formula & space group & system & functional & remark & result & measured \\
\hline
half-Heusler LiZnP & - & - & PET-MAD-S 1.6 (machine-learned potential) & - & average κ_L at 300 K 9.489 W m⁻¹ K⁻¹; isotropic average of the lattice thermal conductivity tensor at 300 K in the absence of isotopic disorder 9.759 W m⁻¹ K⁻¹ & - \\
SiC & P3m1 & pressurized to 7.5 GPa & PET-MAD-S 1.6 (machine-learned potential) & - & average κ_L at 300 K 505.0 W m⁻¹ K⁻¹; in-plane (⊥ c) lattice thermal conductivity at 300 K 534.8 W m⁻¹ K⁻¹; c-axis κ_lat at 300 K 445.5 W m⁻¹ K⁻¹; isotropic average of the lattice thermal conductivity tensor at 300 K in the absence of isotopic disorder 564.8 W m⁻¹ K⁻¹ & SiC (4H, P63mc) at ambient pressure: thermal conductivity = 345 W/(m K) (single crystal, along c, 300 K, semi-insulating); SiC (6H, P63mc) at ambient pressure: thermal conductivity = 4.9 W/(cm K), or 490 W/(m K) (298 K); SiC (hexagonal α, P63mc) at ambient pressure: thermal conductivity = 490 W/(m K) (single crystal, in the basal plane, 298 K) \\
NaCl-type BaS & - & (111) biaxial strain, ε = -1.5% & PET-OMat-S+D3(BJ) (machine-learned potential) & - & average κ_L at 300 K 8.024 W m⁻¹ K⁻¹; in-plane (⊥ c) lattice thermal conductivity at 300 K 8.115 W m⁻¹ K⁻¹; c-axis κ_lat at 300 K 7.841 W m⁻¹ K⁻¹; isotropic average of the lattice thermal conductivity tensor at 300 K in the absence of isotopic disorder 8.083 W m⁻¹ K⁻¹ & - \\
B4SbP3 & P-43m & - & PET-MAD-S 1.6 (machine-learned potential) & - & average κ_L at 300 K 159.0 W m⁻¹ K⁻¹; isotropic average of the lattice thermal conductivity tensor at 300 K in the absence of isotopic disorder 187.1 W m⁻¹ K⁻¹ & - \\
calcium magnesium antimonide CaMg2Sb2 & P-3m1 & (0001) biaxial strain, ε = -1% & PET-OMat-S (machine-learned potential) & - & average κ_L at 300 K 4.544 W m⁻¹ K⁻¹; in-plane (⊥ c) lattice thermal conductivity at 300 K 4.542 W m⁻¹ K⁻¹; c-axis κ_lat at 300 K 4.549 W m⁻¹ K⁻¹; isotropic average of the lattice thermal conductivity tensor at 300 K in the absence of isotopic disorder 4.590 W m⁻¹ K⁻¹ & unstrained CaMg2Sb2 (P-3m1): thermal conductivity = 4.55 W/(m K) (polycrystal, 295 K, laser flash) \\
rocksalt CaO & Fm-3m & - & DFT-PBEsol & - & average κ_L at 300 K 26.27 W m⁻¹ K⁻¹; isotropic average of the lattice thermal conductivity tensor at 300 K in the absence of isotopic disorder 27.37 W m⁻¹ K⁻¹ & thermal conductivity = 30 W/(m K) (300 K) \\
BAlN2 & R3m & - & PET-OMat-S+D3(BJ) (machine-learned potential) & - & average κ_L at 300 K 32.64 W m⁻¹ K⁻¹; in-plane (⊥ c) lattice thermal conductivity at 300 K 26.79 W m⁻¹ K⁻¹; c-axis κ_lat at 300 K 44.35 W m⁻¹ K⁻¹; isotropic average of the lattice thermal conductivity tensor at 300 K in the absence of isotopic disorder 33.02 W m⁻¹ K⁻¹ & - \\
spinel CdAl2S4 & - & - & PET-OMAD-S (machine-learned potential) & - & average κ_L at 300 K 7.057 W m⁻¹ K⁻¹; isotropic average of the lattice thermal conductivity tensor at 300 K in the absence of isotopic disorder 7.139 W m⁻¹ K⁻¹ & - \\
ordered Li2Se0.5S0.5 & R-3m & (2,2) superlattice & DFT-PBEsol & - & average κ_L at 300 K 6.850 W m⁻¹ K⁻¹; in-plane (⊥ c) lattice thermal conductivity at 300 K 8.169 W m⁻¹ K⁻¹; c-axis κ_lat at 300 K 4.213 W m⁻¹ K⁻¹; isotropic average of the lattice thermal conductivity tensor at 300 K in the absence of isotopic disorder 7.190 W m⁻¹ K⁻¹ & - \\
antifluorite Li2Se & Fm-3m & - & PET-OMat-S (machine-learned potential) & - & average κ_L at 300 K 8.570 W m⁻¹ K⁻¹; isotropic average of the lattice thermal conductivity tensor at 300 K in the absence of isotopic disorder 9.183 W m⁻¹ K⁻¹ & - \\
La2O2Se & P-3m1 & - & PET-MAD-S 1.6 (machine-learned potential) & - & average κ_L at 300 K 8.187 W m⁻¹ K⁻¹; in-plane (⊥ c) lattice thermal conductivity at 300 K 8.541 W m⁻¹ K⁻¹; c-axis κ_lat at 300 K 7.480 W m⁻¹ K⁻¹; isotropic average of the lattice thermal conductivity tensor at 300 K in the absence of isotopic disorder 8.338 W m⁻¹ K⁻¹ & - \\
zinc-blende AlP & F-43m & +1% biaxial strain in the (001) plane & PET-OMat-S (machine-learned potential) & - & average κ_L at 300 K 86.67 W m⁻¹ K⁻¹; in-plane (⊥ c) lattice thermal conductivity at 300 K 87.38 W m⁻¹ K⁻¹; c-axis κ_lat at 300 K 85.26 W m⁻¹ K⁻¹; isotropic average of the lattice thermal conductivity tensor at 300 K in the absence of isotopic disorder 86.67 W m⁻¹ K⁻¹ & unstrained AlP (cubic, F-43m): thermal conductivity = 92 W/(m K); unstrained AlP (sphalerite, F-43m): thermal conductivity = 92 W/(m K) (300 K) \\
Na3As-type Li3P & - & (0001) biaxial strain, ε = -2% & DFT-PBEsol & doubtful & average κ_L at 300 K 4.179 W m⁻¹ K⁻¹; in-plane (⊥ c) lattice thermal conductivity at 300 K 4.299 W m⁻¹ K⁻¹; c-axis κ_lat at 300 K 3.938 W m⁻¹ K⁻¹; isotropic average of the lattice thermal conductivity tensor at 300 K in the absence of isotopic disorder 4.199 W m⁻¹ K⁻¹ & - \\
wurtzite MgSe & P63mc & -1% biaxial strain in the (0001) plane & PET-OMat-S+D3(BJ) (machine-learned potential) & - & average κ_L at 300 K 15.09 W m⁻¹ K⁻¹; in-plane (⊥ c) lattice thermal conductivity at 300 K 14.11 W m⁻¹ K⁻¹; c-axis κ_lat at 300 K 17.07 W m⁻¹ K⁻¹; isotropic average of the lattice thermal conductivity tensor at 300 K in the absence of isotopic disorder 16.03 W m⁻¹ K⁻¹ & - \\
rock-salt CaSe & Fm-3m & - & PET-OMAD-S (machine-learned potential) & - & average κ_L at 300 K 14.66 W m⁻¹ K⁻¹; isotropic average of the lattice thermal conductivity tensor at 300 K in the absence of isotopic disorder 15.81 W m⁻¹ K⁻¹ & - \\
Ba2AsCl & R-3m & - & PET-OMAD-S (machine-learned potential) & doubtful & average κ_L at 300 K 1.337 W m⁻¹ K⁻¹; in-plane (⊥ c) lattice thermal conductivity at 300 K 1.634 W m⁻¹ K⁻¹; c-axis κ_lat at 300 K 0.744 W m⁻¹ K⁻¹; isotropic average of the lattice thermal conductivity tensor at 300 K in the absence of isotopic disorder 1.340 W m⁻¹ K⁻¹ & - \\
ordered Mg0.5Cd0.5Se & R-3m & - & PET-MAD-S 1.6 (machine-learned potential) & - & average κ_L at 300 K 2.019 W m⁻¹ K⁻¹; in-plane (⊥ c) lattice thermal conductivity at 300 K 1.990 W m⁻¹ K⁻¹; c-axis κ_lat at 300 K 2.077 W m⁻¹ K⁻¹; isotropic average of the lattice thermal conductivity tensor at 300 K in the absence of isotopic disorder 2.035 W m⁻¹ K⁻¹ & - \\
cubic SrCl2 & - & - & PET-OMat-S (machine-learned potential) & - & average κ_L at 300 K 1.977 W m⁻¹ K⁻¹; isotropic average of the lattice thermal conductivity tensor at 300 K in the absence of isotopic disorder 1.986 W m⁻¹ K⁻¹ & thermal conductivity = 2.3 W/(m K) (300 K) \\
SrMg2Sb2 & P-3m1 & +1% biaxial strain in the (0001) plane & PET-OMat-S+D3(BJ) (machine-learned potential) & - & average κ_L at 300 K 6.468 W m⁻¹ K⁻¹; in-plane (⊥ c) lattice thermal conductivity at 300 K 6.610 W m⁻¹ K⁻¹; c-axis κ_lat at 300 K 6.185 W m⁻¹ K⁻¹; isotropic average of the lattice thermal conductivity tensor at 300 K in the absence of isotopic disorder 6.551 W m⁻¹ K⁻¹ & - \\
B2AsSb & P-4m2 & (001) biaxial strain, ε = -1.5% & PET-OMAD-S+D3(BJ) (machine-learned potential) & - & average κ_L at 300 K 181.3 W m⁻¹ K⁻¹; in-plane (⊥ c) lattice thermal conductivity at 300 K 201.0 W m⁻¹ K⁻¹; c-axis κ_lat at 300 K 141.9 W m⁻¹ K⁻¹; isotropic average of the lattice thermal conductivity tensor at 300 K in the absence of isotopic disorder 202.7 W m⁻¹ K⁻¹ & - \\
In2AlP3 & I-4m2 & - & PET-OMat-S (machine-learned potential) & - & average κ_L at 300 K 29.61 W m⁻¹ K⁻¹; in-plane (⊥ c) lattice thermal conductivity at 300 K 32.91 W m⁻¹ K⁻¹; isotropic average of the lattice thermal conductivity tensor at 300 K in the absence of isotopic disorder 29.69 W m⁻¹ K⁻¹ & - \\
CaMg2SbAs & P3m1 & (1,1) superlattice & PET-OMAD-S (machine-learned potential) & - & average κ_L at 300 K 3.477 W m⁻¹ K⁻¹; in-plane (⊥ c) lattice thermal conductivity at 300 K 3.543 W m⁻¹ K⁻¹; c-axis κ_lat at 300 K 3.346 W m⁻¹ K⁻¹; isotropic average of the lattice thermal conductivity tensor at 300 K in the absence of isotopic disorder 3.503 W m⁻¹ K⁻¹ & - \\
NaAlSi & F-43m & - & PET-OMat-S (machine-learned potential) & - & average κ_L at 300 K 6.894 W m⁻¹ K⁻¹; isotropic average of the lattice thermal conductivity tensor at 300 K in the absence of isotopic disorder 6.901 W m⁻¹ K⁻¹ & - \\
B6O & R-3m & - & PET-OMAD-S (machine-learned potential) & - & average κ_L at 300 K 190.2 W m⁻¹ K⁻¹; in-plane (⊥ c) lattice thermal conductivity at 300 K 200.7 W m⁻¹ K⁻¹; c-axis κ_lat at 300 K 169.2 W m⁻¹ K⁻¹; isotropic average of the lattice thermal conductivity tensor at 300 K in the absence of isotopic disorder 219.9 W m⁻¹ K⁻¹ & - \\